Calculations on Li8AuCd3 (#8) with DFT-r2SCAN yield a colour CIELAB (L*) of 88, a colour CIELAB (a*) of 5, a colour CIELAB (b*) of 11 and a colour CIELAB (C*) of 13.
With r2SCAN with HSE06 band edges, we obtain for interstitial O in yavapaiite-type BaGe(PO4)2 (C2/m) (in the growth that favours it most) (remark: further charges may be stable) a formation energy with Fermi level at valence band top (charge +2) of 2.56 eV, a formation energy with Fermi level at valence band top (charge +1) of 1.72 eV, a formation energy with Fermi level at valence band top (charge 0) of 3.19 eV, a formation energy with Fermi level at valence band top (charge -1) of 6.65 eV and a formation energy with Fermi level at valence band top (charge -2) of 9.94 eV.
Calculations on SrLaScSiO6 (R3) with DFT-HSE06 yield a calculated band gap of 5.85 eV.
Calculations on LiZnPO4·H2O(010) (#33) (top layer LiO2H, then Zn, from the bulk band edges) with DFT-HSE06 yield a surface ionization energy of 8.36 eV.
Calculations on IrAsTe (#198) with DFT-r2SCAN yield an energy above hull of 0.0 meV/atom, a cohesive energy of 4.59 eV/atom, a density of 10.98 g/cm³ and a formation energy with spin-orbit coupling of -0.486 eV/atom. As measured, IrAsTe (pyrite type, Pa-3) has a density of 11.19 g/cm³ (298 K, X-ray density).
Calculations on Sr3Mn2O6 (#167) with r2SCAN+U yield a shear modulus of 71.1 GPa, a Young's modulus of 178 GPa, a Poisson ratio of 0.25, a density of 5.33 g/cm³, a hydrostatic bulk modulus of 121 GPa and a universal anisotropy index of 0.19.
Calculations on C7H9N3O2 (#2) with r2SCAN+rVV10 yield a volume of 8.9 Å³/atom. In experiments on C7H9N3O2 (P-1), the volume is 9.45 Å³/atom (100 K, diffraction).
With r2SCAN+rVV10, we obtain for RbLi2CuSe2 (#139) a mean Bader basin volume (Rb) of 29.1 Å³, a mean Bader basin volume (Li) of 3.9 Å³, a mean Bader basin volume (Cu) of 20.5 Å³ and a mean Bader basin volume (Se) of 43.9 Å³.
Calculations on C14H12N2S4 (#2) with HSE06+D3(BJ) yield a calculated smallest direct gap of 1.605 eV and a hole mass (harmonic mean over directions) of 3.928 m_e.
Calculations on Ti3Nb2Mo (#11) with DFT-r2SCAN yield an absorption of a small sphere in water (400 to 700 nm) of 13 μm²/μm³ and an absorption of a small sphere in water (700 to 1350 nm) of 3.7 μm²/μm³.
With r2SCAN+rVV10, we obtain for K3Bi3SnS8 (#166) a nearest neighbours (Sn–S) of 2.60 Å, a nearest neighbours (Bi–S) of 2.82 Å and a nearest neighbours (K–S) of 3.16 Å.
Calculations on CuCoO(AsO4) (P-1) with r2SCAN+U+rVV10 yield a density of 5.35 g/cm³, an energy above competing phases of 65 meV/atom and a states at Fermi level of 0.17 per eV per atom.
With DFT-r2SCAN, we obtain for InSn4 (Immm) a mean Bader basin volume (In) of 25.9 Å³ and a mean Bader basin volume (Sn) of 27.6 Å³.
With r2SCAN+U+rVV10, we obtain for CsAgMoCl6 (#149) a mean Bader charge (Cs) of 0.90 e, a mean Bader charge (Ag) of 0.66 e, a mean Bader charge (Mo) of 2.00 e and a mean Bader charge (Cl) of -0.59 e.
With HSE06+SOC, we obtain for RhSiTe (P21/c) a undoped Seebeck coefficient (600 K) of 158 μV/K and a undoped Seebeck coefficient (900 K) of 127 μV/K.
With DFT-r2SCAN, we obtain for Y2AuN (Cmcm) a volume of 19.0 Å³/atom.
Calculations on Mg3Ru5P4 (Pm) with DFT-r2SCAN yield a colour CIELAB (L*) of 75, a colour CIELAB (a*) of 1, a colour CIELAB (b*) of -1 and a colour CIELAB (C*) of 2.
With DFT-r2SCAN, we obtain for Ca3Pd4Zn2 (#12) a field gradient Vzz (Zn) of 7.08 ×10²¹ V/m², a field gradient's asymmetry (Zn) of 0.56, a quadrupole coupling size (Zn) of 20.9 MHz and a highest NQR line (Zn) of 5.94 MHz.
Calculations on P-1 HfZrO4(101) on a Pm-3m NiAl(110) substrate with r2SCAN+rVV10 (remark: an idealized interface; this method failed its lab check) yield an inverse interface capacitance with frozen ions of 0.4 m²/F and an added equivalent oxide thickness with frozen ions of 0.1 Å.
With DFT-r2SCAN, we obtain for UO2(IO3)2 (#14) a hole mass (along b) of 4.3 m_e, a hole mass (at 7° from c) of 6.2 m_e and a hole mass (at 7° from the normal to the bc plane) of 12 m_e.
Calculations on TlBiSe2 (#166) with DFT-HSE06 (remark: without spin-orbit coupling) yield a calculated band gap of 0.60 eV.
With MACE-MPA-0 (machine-learned potential), we obtain for ScNi2Al (#194) a lowest optical phonon at the zone centre (negative if imaginary) of 97.27 cm⁻¹.
With DFT-r2SCAN, we obtain for ScMnGa (#74) a formation energy of -0.46 eV/atom.
Calculations on Cs3Mn2O4 (#14) with r2SCAN+U shifted to the HSE06 gap yield a calculated onset above band gap of 0.51 eV, an onset of direct absorption at 10 per μm of 4.62 eV, a direct absorption at 589 nm of 0.00 per μm and an efficiency of an ideal solar cell 0.5 μm thick by direct absorption of 3.7 %.
With DFT-r2SCAN, we obtain for TaPdPt2 (#59) a volume of 15.4 Å³/atom.
Calculations on alpha-Li7VN4 (600 K) with DFT-r2SCAN yield a frequency below which heat is carried (50%) of 135 cm-1 and a frequency below which heat is carried (90%) of 458 cm-1.
Calculations on electrons as charge carriers in BiAsTeSe2 (#160) with r2SCAN+SOC (remark: The undoped crystal's own electrons and holes change the coefficient by 10 μV/K or more up to 10¹⁹ per cm³ at 600 K and up to 10¹⁹ at 900 K, and the second set's often at heavier doping and lower temperature too. Those values hang on the gap, and on giving electrons and holes the same relaxation time. r2SCAN usually makes a gap too narrow. HSE06 gives these bands a gap of 0.24 eV) yield a Seebeck coefficient at 600 K (doping 1e+18 per cm³) of -91 μV/K, a Seebeck coefficient at 600 K (doping 1e+19 per cm³) of -170 μV/K and a Seebeck coefficient at 600 K (doping 1e+20 per cm³) of -103 μV/K.
With DFT-r2SCAN, we obtain for Ti2NbFe3 (#123) a resistivity times mean free path along worst axis of 9.49 ×10⁻¹⁶ Ω m² and a spin polarisation of current of 31 %.
Calculations on TiV2MoO10 (#75) with r2SCAN+U yield a calculated band gap of 1.73 eV.
With WC, we obtain for Ga4NP2As (P-4m2) (remark: doubtful: it includes the strain energy of another functional's geometry) a formation energy of -0.23 eV/atom.
Calculations on HgBiAs (Cmcm) with r2SCAN+rVV10 yield a volume of 26.4 Å³/atom.
With r2SCAN+rVV10 shifted to the HSE06 gap, we obtain for C13H13BrN2O4 (#2) a refractive index at 589 nm (at 42° from a) of 1.68, a refractive index at 589 nm (at 38° from b) of 1.87 and a refractive index at 589 nm (at 13° from c) of 2.08.